First-principles data

Pb2MgSSe2 (I4mm)
functional: PET-OMAD-S (machine-learned potential)
formation energy: -0.74 eV per atom

Na2AgAuTe2 (P-6m2)
functional: MACE-MPA-0 (machine-learned potential)
formation energy: -0.55 eV per atom

LaSc2Pt2 (I4/mmm)
functional: r²SCAN
formation energy: -1.10 eV per atom

Cs2In2(Te4O10)(TeO3)2 (P-1)
functional: LDA
formation energy: -1.52 eV per atom

AgIn2AsTe2 (I-4m2)
functional: LDA
remark: doubtful: it includes the strain energy of another functional's geometry
formation energy: -0.18 eV per atom

Sc2MgHf (P4/mmm)
functional: r²SCAN+rVV10
formation energy: -0.01 eV per atom

Co2FePb (Fm-3m)
functional: SCAN
remark: doubtful: it includes the strain energy of another functional's geometry
formation energy: 0.24 eV per atom

Ta3Ru3GeSi2 (P-62m)
functional: PBEsol
formation energy: -0.57 eV per atom

CaCrO3 (Pnma)
functional: r²SCAN+U
formation energy: -2.64 eV per atom

C7H5ClO2Os (P2_1/c)
functional: r²SCAN+rVV10
formation energy: -0.26 eV per atom

Zr3Ru (Immm)
functional: HSE06
formation energy: -0.38 eV per atom

Ca2ZnZrS5 (Cmc2_1)
functional: r²SCAN
formation energy: -1.85 eV per atom

FeCo8 (I4/mmm)
functional: r²SCAN
formation energy: -0.01 eV per atom

Sc6CrRh5 (Immm)
functional: r²SCAN
formation energy: -0.88 eV per atom

Cr2ZnN (P6_3/mmc)
functional: LAK
remark: doubtful: it includes the strain energy of another functional's geometry
formation energy: 0.15 eV per atom

SrCa2AgN (P4/mmm)
functional: PET-OMAD-S (machine-learned potential)
formation energy: -0.53 eV per atom

Sr8Au2N (C2/m)
functional: r²SCAN+rVV10
formation energy: -0.43 eV per atom

HfSiC2 (Pmn2_1)
functional: PET-MAD-S 1.6 (machine-learned potential)
formation energy: -0.34 eV per atom

Ag2ZnGeS2Te2 (Fmm2)
functional: vdW-DF-cx
remark: doubtful: it includes the strain energy of another functional's geometry
formation energy: -0.19 eV per atom

Tl3Bi2PuTe6 (C2/m)
functional: r²SCAN+rVV10
formation energy: -0.57 eV per atom

Na2Ca3PuS6 (C2/m)
functional: r²SCAN
formation energy: -2.06 eV per atom

Cr3Pb3STe5 (Cm)
functional: PET-OMat-S (machine-learned potential)
formation energy: -0.16 eV per atom

L12 scandium trialuminide
functional: PBEsol
formation energy: -0.47 eV per atom
measured: formation enthalpy -174 kJ/mol (L12 ordered cubic, 300 K)

Ag5AuCu2 (I4/mmm)
functional: PBEsol
formation energy: 0.04 eV per atom